When the yttrium aluminum telluride YAlTe2 (Pm, No. 6) is calculated with r2SCAN+rVV10 shifted to the HSE06 gap, the refractive index at 589 nm for light polarized along b is 2.71, the index of refraction at 3° to the a-axis for a wavelength of 589 nm is 4.06 and the refractive index at 589 nm nearly normal to the ab plane is 4.46.
We ran sX-LDA on BaSe3 (P-421m) (+1.2% uniaxial strain along [100]) and found that its calculated minimum direct band gap is 1.563 eV. In experiments on unstrained BaSe3 (P-421m), the smallest direct gap is 1.7 eV (powder, optical absorption edge).
We ran HSE06 hybrid DFT on anti-Ruddlesden-Popper Ca4Sb2O (I4/mmm, No. 139) and found that its calculated energy gap is 1.54 eV.
When the rubidium gadolinium yttrium telluride Rb2GdYTe4 (P-3m1, No. 164) is calculated with r2SCAN+rVV10, the formation energy per atom is -1.64 eV atom⁻¹.
We ran r2SCAN meta-GGA on intermetallic TaMnZn (R-3m, No. 166) and found that its net magnetization is 0.00 μB per atom.
We ran r2SCAN and r2SCAN+rVV10 on the magnesium zinc telluride MgZn4Te5 (P3m1, No. 156) and found that its high-frequency dielectric constant ε∞ is 7.07, its ionic contribution to the dielectric constant is 2.44, its refractive index is 2.66, its birefringence Δn is 0.011, its electronic zero-frequency reflectivity R(0) is 0.205 and its αe is 46.5 Å³ per formula unit.
We ran r2SCAN meta-GGA on intermetallic Ba2IrAu3Sn4 (P-4m2, No. 115) and found that its interband contribution to ε2 at 0.5 eV is 41, its interband contribution to ε2 at 0.75 eV is 31, its interband contribution to ε2 at 1 eV is 33, its interband contribution to ε2 at 1.25 eV is 31, its interband contribution to ε2 at 1.5 eV is 21 and its interband contribution to ε2 at 2 eV is 11.
When Ba3Bi2MgO9 (P-3m1) is calculated with r2SCAN meta-GGA, the cell volume per atom is 14.8 Å³ per atom.
When the calcium palladium gallium germanide CaPdGa2Ge (I4mm, No. 107) is calculated with r2SCAN meta-GGA (remark: metallic, and in good metals electrons carry most of the heat), the electron thermal conductivity ke at 300 K (WF law) is 42 W/mK, the B/G is 2.38, the vl is 4.49 km/s, the transverse wave speed cT is 2.33 km/s, the Debye-averaged speed of sound is 2.61 km/s, the Debye temperature TD is 291 K and the minimum lattice thermal conductivity is 0.71 W/mK.
We ran r2SCAN+rVV10 on the thallium bismuth uranium sulfide Tl2Bi2US6 (C2/m, No. 12) and found that its hole mass 7° off the a-axis is 5.1 m_e, its b-axis hole mass mh,b is 29 m_e and its mh* (7° from c*) is 42 m_e.
When valence-band holes in magnesium mercury tin phosphide MgHgSn2P4 (I-4, No. 82) is calculated with HSE06 with spin–orbit coupling, the 300 K Seebeck coefficient when doped to 1e+18 carriers per cubic centimeter is 517 uV/K, the 300 K Seebeck coefficient when doped to 1e+19 carriers per cubic centimeter is 324 uV/K, the 300 K Seebeck coefficient when doped to 1e+20 carriers per cubic centimeter is 155 uV/K and the 300 K Seebeck coefficient when doped to 1e+21 carriers per cubic centimeter is 52 uV/K.
We ran DFT (PBEsol) on the lithium thallium sulfide LiTlS (P3m1, No. 156) ([0001], [1-100] shear strain component = +2.25%) and found that its frequency of the lowest Γ-point optical mode (negative values denote imaginary frequencies) is 106.8 cm-1, its average electronic part of the relative permittivity is 7.450 and its long-wavelength refractive index n∞ averaged over polarisation directions is 2.729.
When As1 Sc4 Sn1 Te2 (P2/m, No. 10) is calculated with DFT-LDA (remark: doubtful: it includes the strain energy of another functional's geometry), the formation energy per atom is -1.18 eV atom⁻¹.
We ran r2SCAN meta-GGA on the calcium lanthanum nitride Ca2La2N3 (C2/m, No. 12) and found that its stiffness coefficient c46 is 1.1 GPa.
When the vanadium gallium antimonide V5GaSb2 (I4/mcm, No. 140) (double counting: fixed, bands: pbesol, kelvin: 600) is calculated with PBEsol+DMFT at 600 K with a fixed double counting, the DMFT magnetic-ion character of the band-edge states (lesser of the two edge values, 0 if there is no gap or a broad band defines it) is 0.00 %.
When the lead zinc selenide PbZnSe2 (C2/m, No. 12) is calculated with r2SCAN meta-GGA, the formation energy per atom is -0.53 eV atom⁻¹.